Calculated properties

Compound; Space group; Case; Method; Remark; Result; measured
rhombohedral Ti2Nb3; R-3m; -; SevenNet-0 (machine-learned potential); -; average volume per atom 18 Å³/atom; -
orthorhombic C6H18AlCl3N2; Pnma; -1% [100] uniaxial strain; HSE06+D3; -; average volume per atom 10 Å³/atom; unstrained C6H18AlCl3N2 (Pnma): volume 10.38 Å³/atom (203 K, diffraction)
K3Np3SnS8; R-3m; -; r2SCAN+rVV10; -; N(EF) including spin-orbit coupling 0.42 per eV per atom; -
bytízite (Cu3SbSe3); -; Se_i, optimal growth conditions for forming the defect; r2SCAN with HSE06 band edges; -; "charge-state +2 formation energy (EF at the VB maximum) 2.63 eV; charge-state +1 formation energy (EF at the VB maximum) 1.99 eV; charge-state 0 formation energy (EF at the VB maximum) 1.76 eV; charge-state -1 formation energy (EF at the VB maximum) 2.92 eV; charge-state -2 formation energy (EF at the VB maximum) 3.84 eV"; -
trigonal Ca2MgO3; P-3m1; Eu_Ca; r2SCAN with HSE06 band edges; -; "number of unpaired electrons in the +2 charge state 5; number of unpaired electrons in the +1 charge state 6; number of unpaired electrons in the 0 charge state 7"; -
trigonal ZrSeS; P3m1; -; HSE06 with spin–orbit coupling; -; "undoped a-axis Seebeck coefficient at 900 K -82 μV/K; thermoelectric power of the undoped crystal parallel to the c axis at 600 K 566 μV/K; thermoelectric power of the undoped crystal parallel to the c axis at 900 K 515 μV/K"; -
monoclinic ordered Ba0.5Sr0.25Ca0.25Se; P2/m; temperature: 300 K; r2SCAN+rVV10; -; "lattice thermal conductivity along the a axis 4.6 W m-1 K-1; b-axis lattice thermal conductivity 5.2 W m-1 K-1; κ_lat (c axis) 4.6 W m-1 K-1"; -
trigonal Ta3TiC2Ge2; P3m1; -; PET-OMat-S (machine-learned potential); -; "G_VRH 106.2 GPa; VRH Young's modulus 268.8 GPa; elastic constant C11 290.9 GPa; elastic constant C12 115.8 GPa; elastic constant C13 146.4 GPa; elastic constant C33 324.8 GPa"; -
orthorhombic VCr2Ga; Ama2; -; DFT (r2SCAN); -; "axial strain εa (%) at a volume strain of 1% 0.32; percent change in lattice parameter b per 1% change in volume 0.34; linear strain along c (%) per 1% increase in volume 0.33"; -
K6V3Cl14; P3; -; hybrid DFT (HSE06); -; theoretical lowest direct bandgap 1.20 eV; -
monoclinic C9H15GdO12; Cc; -; r2SCAN+rVV10; -; formation energy per atom -1.0 eV atom⁻¹; -
orthorhombic AgCoPdO4; Imma; temperature: 300 K; r2SCAN+U; -; "lattice thermal conductivity along the a axis 9.5 W m-1 K-1; b-axis lattice thermal conductivity 11 W m-1 K-1; κ_lat (c axis) 8.2 W m-1 K-1"; -
MgCaGe2P4; I-4; -; DFT-PBEsol; doubtful: the cell is unstable against strain in DFT; "elastic constant C11 129.7 GPa; elastic constant C12 52.61 GPa; elastic constant C13 45.82 GPa; elastic constant C33 35.49 GPa; elastic constant C44 26.77 GPa"; -
monoclinic Sr2Hf3O8; C2/m; Sr_i; r2SCAN with HSE06 band edges; further charges may be stable; "(2+/+) CTL above the VBM 4.86 eV; (2+/+) CTL below the CBM 1.09 eV"; -
trigonal BaGeTeO6; P-31c; -; DFT (r2SCAN); -; "energy above the hull (EAH) 0.0 meV atom⁻¹; E_coh per atom 4.76 eV atom⁻¹; D_calc 5.44 g/cm^3; formation energy with SOC -1.952 eV atom⁻¹"; -
monoclinic CsKFeCl4; P2_1; -; r2SCAN+U+rVV10; -; theoretical band gap 2.9 eV; -
hexagonal Hf6CoSb2; P-62m; -; DFT (r2SCAN); -; "mean Bader basin volume V_Bader of Hf 17.5 Å³; mean Bader basin volume V_Bader of Co 20.5 Å³; mean Bader basin volume V_Bader of Sb 29.1 Å³"; -
monoclinic Y2RuGeSi; C2/m; -; DFT (r2SCAN); -; "NN Ru–Ge separation 2.45 Å; NN Ru–Si separation 2.50 Å; NN Y–Ge separation 2.91 Å; NN Y–Si separation 2.93 Å"; -
monoclinic ZrPd2CoSi4; Pm; -; DFT (r2SCAN); -; formation energy per atom -0.5 eV atom⁻¹; -
cubic ordered Ba0.25Sr0.75F2; Pm-3m; Sr_Ba; r2SCAN with HSE06 band edges; Its formation energy is below zero at every Fermi level, so either the crystal takes up this defect in bulk, or a competing phase that would limit it isn't listed; PL FWHM (300 K, electron capture, initial charge +1) 1.02 eV; -
tetragonal AuZn2Pb; P4/mmm; -; AM05; -; "electronic density of states near the Fermi level (within about 0.2 eV) 0.370 states/eV per atom; ⟨vF⟩ 10.17 10⁵ m/s"; -
AlTa7N8; Fm-3m; -; DFT (r2SCAN); -; formation energy per atom -1.0 eV atom⁻¹; -
orthorhombic TiTeSe4; Imma; -; r2SCAN+rVV10; -; "NN Ti–Se separation 2.58 Å; NN Te–Se separation 2.75 Å"; -
monoclinic V6C5; C2/m; -; DFT (r2SCAN); -; "elastic modulus c11 466 GPa; elastic modulus c12 124 GPa; elastic modulus c13 131 GPa; elastic modulus c22 482 GPa; elastic modulus c23 135 GPa; elastic modulus c33 505 GPa"; -